monoclinic MnNiCsCl6 (space group C2) / r2SCAN+U+rVV10 / net spin moment: 0.0 μB/atom
monoclinic Au2AgIrBa8 (space group P2/m) / DFT (r2SCAN) / occupation n_5d per Au atom: 9.9 / occupied Au 5d band center relative to the Fermi level: -4.85 eV
hexagonal CuY3GeS7 (space group P6_3), Y vacancy / r2SCAN with HSE06 band edges / emission FWHM at room temperature for electron capture in charge state -2: 0.34 eV
rhombohedral K2GePoO6 (space group R3) / r2SCAN + spin-orbit coupling / r²SCAN energy gap with spin-orbit interaction: 1.98 eV
Sr2Au4GaGe3 (space group P-4m2) / DFT (r2SCAN) / orbital-resolved DOS at EF for Sr 4d (eV⁻¹ per Sr atom): 0.38 / orbital-resolved DOS at EF for Au 5d (eV⁻¹ per Au atom): 0.12 / orbital-resolved DOS at EF for Ga 4s (eV⁻¹ per Ga atom): 0.11 / orbital-resolved DOS at EF for Ga 4p (eV⁻¹ per Ga atom): 0.42 / orbital-resolved DOS at EF for Ge 4s (eV⁻¹ per Ge atom): 0.053 / orbital-resolved DOS at EF for Ge 4p (eV⁻¹ per Ge atom): 0.51
rhombohedral Sr7HfB6O18 (space group R-3) / hybrid DFT (HSE06) / high-frequency dielectric constant ε∞: 2.87 / RI: 1.69 / birefringence magnitude: 0.021 / below-gap reflectance: 0.066 / αe: 38.9 Å³ per formula unit
CuScSe2 (space group C2/m) / DFT (r2SCAN) / C46: -9.1 GPa
triclinic Ni8GeSi7 (space group P-1) / DFT (r2SCAN) / F_vib including zero-point energy at 50 K: 47 meV atom⁻¹ / F_vib including zero-point energy at 100 K: 45 meV atom⁻¹ / F_vib including zero-point energy at 200 K: 35 meV atom⁻¹ / F_vib including zero-point energy at 298 K: 15 meV atom⁻¹ / F_vib including zero-point energy at 600 K: -87 meV atom⁻¹ / F_vib including zero-point energy at 1000 K: -280 meV atom⁻¹
orthorhombic PtBaS2 (space group Cmcm) / r2SCAN+rVV10 / hole eff. mass (c direction): 0.27 mₑ / mh* (∥ a): 7.7 mₑ
tetragonal Sn12YLa3 (space group P4/mmm) / DFT (r2SCAN) / bare intraband plasma frequency ħω_p: 6.59 eV / lowest principal unscreened plasma frequency: 6.50 eV / lowest plasmon excitation energy: 13.53 eV / −Re(ε)/Im(ε) at a wavelength of 633 nm: 0.67 / solar-weighted absorptance of an optically thick sample: 25 % / T_lum (film thickness 10 nm): 18 %
monoclinic BiRhSr4 (space group C2/c) / DFT (r2SCAN) / atomic volume: 37 Å³/atom
monoclinic TaCuLi4O6 (space group C2) / DFT (r2SCAN) / maximum integrated spin magnetization within an atomic sphere: 1.00 μB
Sr2Ca4TeSeS4 (space group C2) / DFT (r2SCAN) / ρ: 3.481 g/cm³ / mean NN distance: 2.913 Å / lattice constant a: 7.324 Å / unit-cell parameter b: 12.68 Å / unit cell dimension c: 7.319 Å / cell angle beta (conventional cell): 109.7 deg
monoclinic Sn2Ge5Se3Te4 (space group Cm), +2% equibiaxial strain in (100) / DFT (r2SCAN) / lattice constant a: 42.23 Å / unit-cell parameter b: 4.226 Å / unit cell dimension c: 4.624 Å / ρ: 5.424 g/cm³ / mean NN distance: 2.725 Å / smallest first-neighbour distance of germanium: 2.583 Å
orthorhombic ScCuSrTeSe2 (space group Cmcm) / r2SCAN and r2SCAN+rVV10 / highest polar longitudinal optical phonon frequency: 261 cm-1
SrCu3Sn4O12 (space group Im-3), Cu 2p core level, reference: copper, in space group 225 / DFT (r2SCAN) (remark: Divalent Cu's line probably comes out about 1.5 eV too low, so even the shift's sign may be wrong) / initial-state BE shift: -0.74 eV
lithium azide (LiN3) (space group C2/m), (010) surface, 11.5 Å film / r2SCAN+rVV10 / surface ionization energy: 6.0 eV
tetragonal K3OBr (space group P4/mbm) / r2SCAN+rVV10 / mean Bader basin volume V_Bader of K: 22.3 Å³ / mean Bader basin volume V_Bader of O: 21.0 Å³ / mean Bader basin volume V_Bader of Br: 48.6 Å³
ZrSi2(001)/PtO2(010) interface / r2SCAN+rVV10 with HSE06 band edges (remark: this method failed a lab check: a barrier's change between two metals on one substrate) / Schottky barrier Φn: 0.890 eV / Schottky barrier Φp: 1.22 eV
monoclinic Pt2LaSb2 (space group P2_1/m) / DFT (r2SCAN) / wavelength at the reflectance minimum: 740 nm / dip reflectance: 45 %
CoGe2F6 (space group C2/c) / r2SCAN+U / net spin moment: 0.3 μB/atom
Ba6SrZr(BO3)6 (space group R-3) / hybrid DFT (HSE06) / calculated direct band gap: 5.93 eV
NbOsAs (space group F-43m) / PET-OMat-S (machine-learned potential) / aggregate compressional wave velocity VP: 5.052 km s⁻¹ / speed of sound (shear waves, polycrystal): 2.472 km s⁻¹ / θD from elastic constants: 313.9 K
ThMn2Si2 (space group I4/mmm) / DFT (r2SCAN) / ε1 at 633 nm: 3.0 / ε″(633 nm): 25